Calculated properties

Crystal  Space group  Case  Functional  Remark  Result  experiment
Sc<sub>5</sub>Pd<sub>4</sub>Cu  P4/mmm  -  DFT-r2SCAN  -  C<sub>11</sub> 160 GPa; C<sub>12</sub> 92.7 GPa; C<sub>13</sub> 95.3 GPa; C<sub>33</sub> 156 GPa; C<sub>44</sub> 45.0 GPa; C<sub>66</sub> 47.1 GPa  -
Sr<sub>2</sub>Pt<sub>5</sub>Cu<sub>5</sub>  Pmmm  -  DFT-r2SCAN  -  DOS at E<sub>F</sub> with SOC 0.37 per eV per atom  -
film of cubic titanium nitride (100) on rhombohedral barium hexafluorostannate (11-20)  -  -  r²SCAN+rVV10 with HSE06 band edges  this method failed a lab check: a barrier's change between two metals on one substrate  electron barrier height 1.01 eV; hole barrier height 6.74 eV  -
Ti<sub>5</sub>VFe<sub>4</sub>  P4/mmm  -  DFT-r2SCAN  -  crystallographic density D<sub>x</sub> 6.42 g/cm³; decomposition energy (negative if stable) 12 meV atom⁻¹; crystal binding energy relative to isolated atoms 4.85 eV/atom; DOS at the Fermi level 0.46 per eV per atom  -
GeSiO4  Cmmm  +2% biaxial strain in the (001) plane  DFT-PBEsol  without LO-TO splitting  highest-frequency Γ mode without LO–TO splitting 835 1/cm  -
Ca<sub>2</sub>Pt<sub>2</sub>P  C2/c  -  DFT-r2SCAN  -  unscreened Drude plasma energy 2.71 eV; lowest principal unscreened plasma frequency 1.48 eV; position of the lowest plasmon resonance 13.71 eV; solar-weighted absorptance of an optically thick sample 53 %; T<sub>vis</sub> of a 10 nm film 40 %; energy width ΔE of the hyperbolic window 0.00 eV  -
LaCoGe<sub>3</sub>  I4mm  +2% biaxial strain in the (001) plane  DFT-r2SCAN  -  electronic DOS in a window of about ±0.2 eV centered on the Fermi energy 0.392 states/eV per atom; total energy per atom referenced to zero strain 8.920 meV atom⁻¹; ⟨σ<sub>∥</sub>⟩ (tension positive) 3.791 GPa  -
Ag3K2RbC6  C2/m  -  DFT-r2SCAN  -  volume per atom 24.9 Å³ per atom  -
ZnSc<sub>2</sub>S<sub>4</sub> thiospinel  -  -  AM05  -  calculated minimum vertical gap between the valence and conduction bands 0.42 eV  optical gap = 2.1 eV (spinel, optical absorption)
2H-barium nickelate  -  -  DFT-r2SCAN  -  volume per atom 13.2 Å³ per atom  volume = 13.20 Å³/atom (diffraction)
CaCu<sub>2</sub>S<sub>2</sub>  P-3m1  nitrogen-on-sulfur substitution, in the growth that favours it most  r²SCAN with HSE06 band edges  -  defect formation energy E^f for a mid-gap Fermi level 2.62 eV  -
Ti<sub>6</sub>AsN<sub>4</sub>  Cmcm  -  DFT-r2SCAN  -  worst-axis resistivity scaling figure of merit ρ<sub>0</sub> × λ 21.9 ×10⁻¹⁶ Ω m²  -
CaPd<sub>2</sub>In<sub>2</sub>  P2<sub>1</sub>/m  -  DFT-r2SCAN  -  unscreened Drude plasma energy 4.79 eV; lowest principal unscreened plasma frequency 3.65 eV; position of the lowest plasmon resonance 11.12 eV; LSPR quality factor −ε′/ε″ (λ = 633 nm) 0.54; solar-weighted absorptance of an optically thick sample 38 %; T<sub>vis</sub> of a 10 nm film 38 %  -
ScNbFe<sub>2</sub>  Fm-3m  -  DFT-r2SCAN  -  real part ε<sub>1</sub> of the complex permittivity for 633 nm light 1.6; optical dielectric constant (imaginary part, 633 nm) 27  -
Cs<sub>6</sub>Ti<sub>2</sub>O<sub>7</sub>  P2<sub>1</sub>/c  -  DFT-r2SCAN  -  formation enthalpy -2.40 eV/atom  -
SrCa<sub>7</sub>Mn<sub>6</sub>Ti<sub>2</sub>O<sub>20</sub>  P1  -  r²SCAN+U  -  manganese 3d occupation number per atom 5.0; band center ε_3d − E<sub>F</sub> of occupied Mn states -4.32 eV; titanium 3d occupation number per atom 2.1; band center ε_3d − E<sub>F</sub> of occupied Ti states -5.29 eV; oxygen 2p occupation number per atom 5.2; band center ε_2p − E<sub>F</sub> of occupied O states -4.22 eV  -
LiMgWF<sub>6</sub>  P-31c  -  r²SCAN+U  -  W spin moment magnitude (with SOC) 1.49 μB  -
Sc<sub>8</sub>SeS<sub>5</sub>Te<sub>6</sub>  Pm  -  r²SCAN+D3(BJ)  -  formation enthalpy -1.75 eV/atom  -
rhombohedral calcium hexafluoroplatinate (01-12)/hexagonal zinc oxide (11-20)  -  -  r²SCAN+rVV10  -  work of separation per unit area 0.917 J m-2; minimum interfacial distance 2.13 angstrom; interfacial dipole shift 0.523 eV  -
Pmmn TaNi3(010) on F-43m CdS(110)  -  -  r²SCAN+rVV10 with HSE06 band edges  this method failed a lab check: a barrier's change between two metals on one substrate  electron barrier height 0.00 eV; hole barrier height 2.11 eV  -
Mg<sub>2</sub>Pd<sub>5</sub>Sb<sub>2</sub>  P4/mmm  -  DFT-r2SCAN  -  imaginary part of the interband dielectric function at 3 eV 9.7; imaginary part of the interband dielectric function at 5 eV 4.8  -
Sc<sub>4</sub>Mg<sub>3</sub>In  I4/mmm  -  DFT-r2SCAN  -  scandium 3d occupation number per atom 2.0; band center ε_3d − E<sub>F</sub> of occupied Sc states -1.03 eV; indium 5s occupation number per atom 1.4; band center ε_5s − E<sub>F</sub> of occupied In states -5.80 eV; indium 5p occupation number per atom 3.2; band center ε_5p − E<sub>F</sub> of occupied In states -2.03 eV  -
high-pressure clinoenstatite (MgSiO3)  C2/c  (110) surface, ending in O over Mg  DFT-r2SCAN  -  O surface-atom displacement along the outward normal, referenced to the slab center 0.04 angstrom  -
HfRh<sub>3</sub>Al<sub>2</sub>  P4/mmm  -  DFT-r2SCAN  -  plasma energy ħω_p 5.00 eV; rms band velocity at the Fermi level 6.36 ×10⁵ m/s; ρ·λ 14.1 ×10⁻¹⁶ Ω m²; smallest principal plasma frequency 4.59 eV; maximum plasma frequency 5.74 eV; product of resistivity and electron mean free path along the most favourable axis 11.5 ×10⁻¹⁶ Ω m²  -